[r2SCAN] DyCuCd (P-62m): dNN(Cu–Cd) = 2.68 Å, dNN(Dy–Cu) = 2.96 Å
[r2SCAN] thorium ruthenium phosphide (ThRu2P2) (Pnma): magnetic moment = 0.0 Bohr magnetons per atom
[r2SCAN] MgZn3Al2 intermetallic (C2/c): modulus of rigidity = 25.7 GPa, Young modulus = 69.1 GPa, Poisson ratio (ν) = 0.35, crystallographic density Dx = 4.72 g/cm3, bulk modulus = 74.3 GPa, universal anisotropy index A^U = 0.91
[B3LYP] cesium hexafluorohafnate (P-3m1): mean atomic volume = 21 A^3/atom; vs observed: volume 19.65 Å³/atom (diffraction)
[r2SCAN] K2U3O8(IO3)4 (P-1): magnetic moment = 0.0 Bohr magnetons per atom
[r2SCAN] Ca3Mg7Pd4 intermetallic (C2/m): average Bader charge of Ca = 1.35 e, average Bader charge of Mg = 1.21 e, average Bader charge of Pd = -3.13 e
[r2SCAN] PtGa2Al8 (C2/m): E_f = -0.2 eV/atom
[r2SCAN] Pd15In4Bi intermetallic (P4/mmm): absorption cross section per unit volume of a small sphere in water from 400 to 700 nm = 15 μm²/μm³, absorption cross section per unit volume of a small sphere in water from 700 to 1350 nm = 3.6 μm²/μm³
[r2SCAN] neodymium gallium telluride (Nd2GaTe) (Cmcm) (remark: 4f moments left out; the magnetic order is undecided): magnetic moment = 0.1 Bohr magnetons per atom
[r²SCAN+U] copper manganese oxide (Cu11Mn13O32) (C2/m): dNN(Mn–O) = 1.92 Å, dNN(Cu–O) = 1.95 Å
[PET-OMat-S (machine-learned potential)] ruthenium diboride (Pmmn), sheared by +1.5% between the [001] and [100] axes: lowest ω_opt(Γ) (< 0 if imaginary) = 166.8 cm^-1
[r2SCAN] magnesium ruthenium oxide (MgRu2O6) (P321), (0001) slab, 6 O (out of 9 O) termination above Mg2Ru3: workfunction = 6.8 eV
[HSE06] IO6PtRb (P312), in the KPtO6I lattice: theoretical energy band gap = 3.9 eV
[r2SCAN] rubidium magnesium hydride (Rb3MgH5) (I4/mcm): single-axis rms displacement u_rms (Rb, 0 K) = 0.058 Å, single-axis rms displacement u_rms (Mg, 0 K) = 0.070 Å, single-axis rms displacement u_rms (H, 0 K) = 0.183 Å
[r²SCAN+rVV10] calcium bismuth fluoride (Ca5Bi3F) (I4/mcm), T = 600 K: median free path of the heat carriers = 8.5 nm, thermal-conductivity-weighted median phonon group velocity = 1.8 km/s, κ-weighted median phonon relaxation time = 4.1 ps
[r2SCAN] Nb2Fe3Al intermetallic (P63/mmc): E_f = -0.2 eV/atom
[r2SCAN] nickel digermanide (Cmce): plasma frequency along the a axis = 3.9 eV, b-axis plasma energy = 5.9 eV, ωp (E ∥ c) = 6.0 eV
[r2SCAN] rock-salt magnesium oxide, complex of a Ga substitutional on Mg and a Ti substitutional on Mg: triple donor level (+3/+2) above Ev = 2.13 eV, double donor level (+2/+1) above Ev = 3.81 eV, transition level (+1/−1) above Ev = 4.75 eV
[r²SCAN+rVV10] DyPo (Fm-3m): electronic density of states N(EF) with SO coupling = 0.64 per eV per atom
[r²SCAN+rVV10 and r²SCAN] magnesium cadmium selenide (MgCdSe2) (Cm): elastic constant C46 = -0.4 GPa
[r²SCAN, Reuss's bound at 300 K] lithium beryllium oxide (Li6BeO4) (C2/c): r2SCAN Reuss-averaged bulk modulus at 300 K = 73.4 GPa
[r2SCAN] nickel chromium sulfide (Ni3CrS4) (P-43m): magnetic moment = 0.2 Bohr magnetons per atom
[r2SCAN] clinopyroxene ZnSiO3 (C2/c): κph,a (300 K, r2SCAN BTE) = 2.27 W/m-K, b-axis lattice thermal conductivity at 300 K from the Boltzmann transport equation with r2SCAN = 2.02 W/m-K, c-axis κ_lat at 300 K from first-principles Boltzmann transport (r²SCAN) = 4.97 W/m-K, phonon mean free path at 50% cumulative lattice thermal conductivity at 300 K (BTE, r2SCAN) = 6.7 nm, Tr(κL)/3 of the isotopically pure material at 300 K (BTE, r2SCAN functional) = 3.32 W/m-K, four-phonon scattering rate of heat-carrying phonons normalized to their total rate at 300 K (Boltzmann equation, r2SCAN functional) = 16.0 %
[HSE06] B3O6Ti (P63/m): theoretical energy band gap = 3.0 eV
[r2SCAN] Pd5Sn (C2/m): electronic density of states N(EF) with SO coupling = 0.55 per eV per atom
[r²SCAN with spin–orbit coupling] lithium barium germanide (LiBaGe2) (Pnma), holes (remark: The undoped crystal's own electrons and holes change the coefficient by 10 μV/K or more up to 10²¹ per cm³ at 300 K, up to 10²¹ at 600 K and up to 10²¹ at 900 K, and the second set's often at heavier doping and lower temperature too. Those values hang on the overlap, and on giving electrons and holes the same relaxation time. r2SCAN can close a real gap. HSE06 gives these bands no gap): 600 K Seebeck coefficient when doped to 1e+18 carriers per cubic centimeter = 2 uV/K, 600 K Seebeck coefficient when doped to 1e+19 carriers per cubic centimeter = 2 uV/K, 600 K Seebeck coefficient when doped to 1e+20 carriers per cubic centimeter = 2 uV/K, 600 K Seebeck coefficient when doped to 1e+21 carriers per cubic centimeter = 1 uV/K
[r2SCAN] MgZr2Pd3 intermetallic (P-3m1): ρλ along the worst axis = 14.8 ×10⁻¹⁶ Ω m²
[GW (G₀W₀@r²SCAN)] copper hydroxyfluoride (P21/c): Z_VBM = 0.69, Z_CBM = 0.66
[EV93] lead magnesium selenide (Pb5MgSe6) (C2/m): theoretical smallest valence-to-conduction band gap at the same k-point = 1.304 eV
[r2SCAN] magnesium thioaluminate (Pnma), (2 1 0) slab (remark: may be polar): surface energy σ = 0.7 J/m2
[DD-RSH-CAM] gallium aluminum phosphide (GaAl4P5) (Imm2), H interstitial: transition level (+1/−1) above Ev = 1.44 eV, transition level (+1/−1) below Ec = 1.01 eV
[SevenNet-l3i5 (machine-learned potential)] calcium gallium oxide (Ca6Ga2O) (Fm-3m): isotropic shear modulus μ (Hill approximation) = 18.30 GPa, Young's modulus E in the Hill approximation = 46.24 GPa, single-crystal elastic constant C11 = 46.41 GPa, single-crystal elastic constant C12 = 25.65 GPa, single-crystal elastic constant C44 = 26.75 GPa, Poisson's ratio νH in the Hill approximation = 0.263